r²SCAN+D3(BJ) predicts that ZrTe2 [R-3m] (+1% biaxial strain in the (0001) plane) has a volume of 32.4 Å³ per atom.
DFT (r2SCAN) gives CuMnGaSe3 [Cm, monoclinic] a ΔHf of -0.68 eV per atom.
HISS gives the (010) surface of wurtzite-stannite copper cadmium germanium selenide (film 13.7 angstroms in thickness) a surface ionization potential of 5.86 eV.
DFT (r2SCAN) predicts that indium niobate (InNbO4) [Cmcm, orthorhombic] has an elastic tensor component C11 of 186 GPa, an elastic tensor component C12 of 69.9 GPa, an elastic tensor component C13 of 57.9 GPa, an elastic tensor component C22 of 84.5 GPa, an elastic tensor component C23 of 40.3 GPa and an elastic tensor component C33 of 126 GPa.
optB88-vdW gives a neutral Al vacancy defect (site 2 of 2) in BiFeAl2O6 [R3, rhombohedral] (supercell of 40 atoms) (remark: not the ground state) a calculated highest occupied to lowest unoccupied eigenvalue gap of 0.130 eV.
DFT (r2SCAN) predicts that Ag3GaAl [Cmcm, orthorhombic] has an unscreened free-carrier plasma energy ħω_p of 6.34 eV, a lowest principal unscreened plasma frequency of 5.37 eV, a lowest-energy plasmon of 11.47 eV, a plasmonic FOM (−Re ε/Im ε) at 633 nm of 0.97, a solar absorptivity of the opaque material of 24 % and a visible light transmittance of a 10 nm film of 20 %.
Experimentally, Tl2S (P-3m1) has a volume of 28.71 Å³/atom (diffraction). HSE06+D3 predicts that Tl2S [P-3m1] has a volume of 29.0 Å³ per atom.
r²SCAN+rVV10 predicts that Ba2BiAs2 [Immm, orthorhombic] has a number of electrons in occupied 4s states per As atom of 1.8, a normalized first moment of the occupied As 4s projected density of states about EF of -10.31 eV, a number of electrons in occupied 4p states per As atom of 4.1 and a normalized first moment of the occupied As 4p projected density of states about EF of -2.42 eV.
DFT-PBEsol gives In5Ga2P7 [R3m, rhombohedral] a lowest zone-center optical phonon frequency (negative if imaginary) of 31.99 cm-1, a direction-averaged lattice contribution to the thermal conductivity at 300 K of 26.37 W m⁻¹ K⁻¹, a basal-plane (⊥ c) lattice thermal conductivity at T = 300 K of 28.69 W m⁻¹ K⁻¹, a c-axis lattice thermal conductivity at 300 K of 21.73 W m⁻¹ K⁻¹ and an average κL at 300 K (isotopically pure) of 26.64 W m⁻¹ K⁻¹.
DFT (r2SCAN) predicts that Zr6Pt7Al16 [Fm-3m, cubic] has a nearest-neighbour bond length d(Pt–Al) of 2.52 Å and a nearest-neighbour bond length d(Zr–Al) of 2.91 Å.
r²SCAN+rVV10 with HSE06 band edges gives Li incorporated on the Sn sublattice in tin telluride (SnTe) [Pnma, orthorhombic] an ε(0/-1) − Ev of 0.00 eV and an Ec − ε(0/-1) of 0.46 eV.
DFT (r2SCAN) predicts that BaPt2Ga5 [Immm, orthorhombic] has a D(EF) with spin-orbit interaction of 0.27 per eV per atom.